Calculated properties

## Hg2CdZnS4 in I-42m, tetragonal, neutral vacancy on the Cd sublattice, Cd-rich
r2SCAN results
change in total magnetic moment: 0.0 μ_B

## La3Cu2In4 in C2/m, monoclinic
r2SCAN results
In 5s electron count per atom (filled states): 1.1
occupied In 5s band centre relative to EF: -5.80 eV
In 5p electron count per atom (filled states): 2.2
occupied In 5p band centre relative to EF: -2.08 eV

## Ni2PbO4 in Fd-3m, cubic
PBEsol+U results
total magnetic moment per atom: 0.57 μ_B/atom

## RhIr3Si4 in Pm, monoclinic
r2SCAN results
Rh 4d electron count per atom (filled states): 8.4
occupied Rh 4d band centre relative to EF: -3.30 eV
Ir 5d electron count per atom (filled states): 8.1
occupied Ir 5d band centre relative to EF: -3.72 eV
Si 3p electron count per atom (filled states): 2.7
occupied Si 3p band centre relative to EF: -4.81 eV

## zincblende AlSb
r2SCAN results
polycrystalline shear modulus G: 32.6 GPa
Young's modulus of a randomly oriented polycrystal: 81.8 GPa
ν (polycrystalline): 0.255
second-order elastic constant C11: 86.2 GPa
second-order elastic constant C12: 40.5 GPa
second-order elastic constant C13: 40.5 GPa
measured: shear modulus 31.9 GPa, Young's modulus 79.4 GPa (zincblende, isotropic polycrystal average), Poisson's ratio 0.33 (zincblende), C11 87.69 GPa (single crystal, 298 K), C12 44.29 GPa (sphalerite, 300 K, ultrasonic wave propagation)

## ZnWO4 in P2_1/c, monoclinic, CB electrons
HSE06 + spin-orbit coupling results
peak relaxation-time-normalized power factor at 300 K: 9.4 ×10¹⁰ W/(m K² s)
peak relaxation-time-normalized power factor at 600 K: 21 ×10¹⁰ W/(m K² s)
peak relaxation-time-normalized power factor at 900 K: 32 ×10¹⁰ W/(m K² s)

## Tb4HfAl15 in R-3m, rhombohedral, Al vacancy diffusion, path: the easiest
r²SCAN on a learned potential's paths results
activation energy for migration: 0.56 eV

## KNaZnO2 in C2/c, monoclinic, at 300 K
r2SCAN results
force from third-order IFCs as % of that from second-order IFCs at classical thermal displacements: 25
100 × τ_4ph⁻¹/τ_total⁻¹ for heat-carrying modes: 29
coherence contribution to lattice thermal conductivity in percent: 24